Calculations on lacunar spinel GaSe₈V₄ (space group F-43m) with optB88-vdW yield a lattice constant a of 10.231 Å. As measured, it has a = 10.135 Å (diffraction).

With r2SCAN+U, we obtain for the tantalum vanadium oxide TaVO₄ (space group I4₁md) (at a temperature of 600 K) a median free path (heat carriers) of 20 nm, a median speed (heat carriers) of 3.2 km/s and a median lifetime (heat carriers) of 5.6 ps.

With HSE06 + spin-orbit coupling, we obtain for valence-band holes in AsBi₃Te₆ (space group R3m) a Seebeck coefficient at 300 K (doping 1e+18 per cm³) of 95 μV/K, a Seebeck coefficient at 300 K (doping 1e+19 per cm³) of 226 μV/K and a Seebeck coefficient at 300 K (doping 1e+20 per cm³) of 90 μV/K.

Calculations on Ag3SiP7 (space group P21/m) with HSE06 yield a calculated least direct gap of 1.02 eV and a calculated band gap with spin-orbit coupling of 0.96 eV.

Calculations on the barium strontium aluminum germanide BaSrAl₂Ge₂ (space group P-3m1) with r2SCAN yield an electrons per atom (filled shells, Ge 4p) of 3.5 and a band centre from the Fermi level (filled shells, Ge 4p) of -2.90 eV.

With r2SCAN, we obtain for In₂OSi (space group R-3m) a lowest optical phonon at the zone centre (negative if imaginary) of 43.55 cm⁻¹.

Calculations on NpMn2Si2 (space group I4/mmm) with PBEsol yield a density of 9.031 g/cm³, a mean distance to the nearest neighbour of 2.458 Å, a lattice constant a of 3.794 Å, a lattice constant c of 10.30 Å and a mean distance from the Mn site to its 4 nearest neighbours of 2.337 Å. Experiment gives it a = 3.895, c = 9.538 Å (ThCr2Si2 type).

Calculations on the yttrium tin antimonide YSnSb₂ (space group P4/mmm) with LDA yield a volume of 28.3 Å³/atom.

Calculations on BaNi4In6 (space group I-42m) with r2SCAN yield a field gradient Vzz (Ba) of 7.90 ×10²¹ V/m², a field gradient's asymmetry (Ba) of 0.00, a quadrupole coupling size (Ba) of 45.1 MHz, a highest NQR line (Ba) of 22.5 MHz, a field gradient Vzz (Ni) of -2.39 ×10²¹ V/m² and a field gradient's asymmetry (Ni) of 0.05.

Calculations on the indium zirconium fluoride In₂ZrF₁₁ (space group Ibam) with r2SCAN yield a net magnetic moment of 0.07 μB/atom.

With r2SCAN+rVV10, we obtain for C₆H₅ClIN (space group P2₁2₁2₁) a distance to the next valence band of 0.00 eV.

With HSE06, we obtain for orthorhombic CoLa₂O₄ a largest atomic moment of 2.52 μB, a magnetisation of 0.00 T and a lead of parallel spins over the best other order of -64 meV per magnetic atom. As measured, it has an ordered moment of 2.9 μB (for Co).

With r2SCAN+rVV10, we obtain for C₁₅H₁₂N₂OS (space group P-1) an electron mass (at 3° from a) of 2.1 m_e and an electron mass (at 10° from [01−1]) of 25 m_e.

With r2SCAN, we obtain for lutetium scandate (space group P6₃cm) (at a temperature of 600 K) a lattice thermal conductivity (a) of 5.0 W/(m K), a lattice thermal conductivity (b) of 5.0 W/(m K) and a lattice thermal conductivity (c) of 4.3 W/(m K).

Calculations on VSi2 on 4H-SiC(000-1) with r2SCAN yield an interface energy of 2.50 J/m².

With r2SCAN + spin-orbit coupling, we obtain for intermetallic YAgSn (space group P6₃mc) (remark: The undoped crystal's own electrons and holes change the coefficient by 10 μV/K or more up to 10²⁰ per cm³ at 300 K, up to 10²⁰ at 600 K and up to 10²¹ at 900 K, and the second set's often at heavier doping and lower temperature too. Those values, of which some even have their sign reversed, hang on the overlap, and on giving electrons and holes the same relaxation time. r2SCAN can close a real gap. HSE06 gives these bands no gap) a undoped conductivity over relaxation time (a, 300 K) of 82 ×10¹⁸ per Ω m s, a undoped conductivity over relaxation time (a, 600 K) of 82 ×10¹⁸ per Ω m s, a undoped conductivity over relaxation time (a, 900 K) of 82 ×10¹⁸ per Ω m s, a undoped conductivity over relaxation time (c, 300 K) of 31 ×10¹⁸ per Ω m s, a undoped conductivity over relaxation time (c, 600 K) of 32 ×10¹⁸ per Ω m s and a undoped conductivity over relaxation time (c, 900 K) of 35 ×10¹⁸ per Ω m s.

Calculations on the InAs(110)/RbTmS₂(10-14) interface with r2SCAN+rVV10 with HSE06 band edges (remark: 4f levels left out) yield a valence offset (film less substrate) of 1.11 eV and a conduction offset (film less substrate) of -1.78 eV.

With HSE06, we obtain for Ca2AuP (space group Fm-3m) a calculated least direct gap of 0.62 eV, a calculated band gap with spin-orbit coupling of 0.33 eV and a calculated least direct gap with spin-orbit coupling of 0.33 eV.

With r2SCAN, we obtain for trirutile zinc tantalate (uniaxial strain ε = +3% along [001]) a lowest optical phonon at the zone centre (negative if imaginary) of 25.89 cm⁻¹, a mean electronic relative permittivity of 5.143, a long-wavelength refractive index (mean over directions) of 2.268 and a birefringence (extraordinary less ordinary index) of 0.092.

With r2SCAN+rVV10 shifted to the HSE06 gap, we obtain for the rubidium strontium protactinium sulfide Rb₃Sr₂PaS₆ (space group C2/m) a refractive index at 589 nm (perpendicular to the ab plane) of 2.09, a refractive index at 589 nm (along b) of 2.14 and a refractive index at 589 nm (along a) of 2.14.

With r2SCAN + spin-orbit coupling, we obtain for the tantalum nickel phosphide TaNiP (space group Pnma) (remark: The undoped crystal's own electrons and holes change the coefficient by 10 μV/K or more up to 10²¹ per cm³ at 300 K, up to 10²¹ at 600 K and up to 10²¹ at 900 K, and the second set's often at heavier doping and lower temperature too. Those values hang on the overlap, and on giving electrons and holes the same relaxation time. r2SCAN can close a real gap. HSE06 gives these bands no gap) a undoped Seebeck coefficient (c, 300 K) of 52 μV/K, a undoped Seebeck coefficient (c, 600 K) of 44 μV/K and a undoped Seebeck coefficient (c, 900 K) of 29 μV/K.

With r2SCAN, we obtain for GdCuO2 (space group R-3m) (remark: with a gain too small to trust) a period of the spin spiral of 11 Å, an angle from collinear of the spiral's nearest spins that turn of 61 ° and a twist of the spin spiral of 329 ° per nm.

With r2SCAN, we obtain for La4Mg3Ni (space group P4/mmm) a density of 4.93 g/cm³.

With r2SCAN, we obtain for the strontium cobalt germanide Sr₃Co₄Ge₄ (space group I-43m) a net magnetic moment of 0.00 μB/atom.